Computed values

crystal, symmetry, case, functional, volume [Å³ per atom], experiment
ReW2TaB2, Fmm2, -, r²SCAN, 12, -
GaPdO2, R-3m, -, MS-B86bl, 12, -
ordered Sn0.5Ge0.5S0.5Se0.5, R3m, at 0.5 GPa, PBEsol, 23, -
RhNiTa4, I422, -, r²SCAN, 16, -
BiY2Rb2O6, C2/m, -, r²SCAN, 19, -
Ca3AsIBr2, P4/mmm, -, r2SCAN+D3(BJ)+SOC, 31, -
ordered InP0.5Sb0.5, P-4m2, at 3 GPa, MACE-MPA-0 (machine-learned potential), 24, -
ZrHfB, P2/m, -, PET-OMAD-S (machine-learned potential), 16, -
ordered Zn0.5Hg0.5S0.25Te0.75, R3m, -, r²SCAN, 30, -
Ga2InB2As5, R3m, -, BEEF-vdW, 21, -
Y4N3, R-3m, -, r²SCAN, 17, -
CuSr2LiAs2, P-6m2, -, r²SCAN, 23, -
Ir2Nd, Fd-3m, -, r2SCAN+D4, 18, volume = 18.33 Å³/atom (diffraction)
N, P63/mmc, at 0.5 GPa, rev-vdW-DF2, 19, -
(Co0.25Cr0.75)2B, I4/mcm, random alloy, r²SCAN, 9, -
RbVO8P2, P21/c, -, r²SCAN, 15, volume = 14.31 Å³/atom (diffraction)
ordered Mg0.25Zn0.75S0.75Te0.25, Amm2, -, PBEsol, 22, -
CaBe2N2, I4/mcm, -, r²SCAN, 10, volume = 10.64 Å³/atom (diffraction)
Ba3SrBi2S, Immm, -, HSE06, 43, -
Al3Co2Fe, P4/mmm, -, r²SCAN, 12, -
PtP2S6, C2, -, r2SCAN+rVV10, 21, -
Co2Ir3Ru2, C2/m, -, r2SCAN+rVV10, 13, -
CoFeTiSi, F-43m, +0.75% biaxial strain in the (001) plane, PBEsol, 11, -
Mn2HfAs2, I4/mmm, -, PET-OMat-S (machine-learned potential), 15, -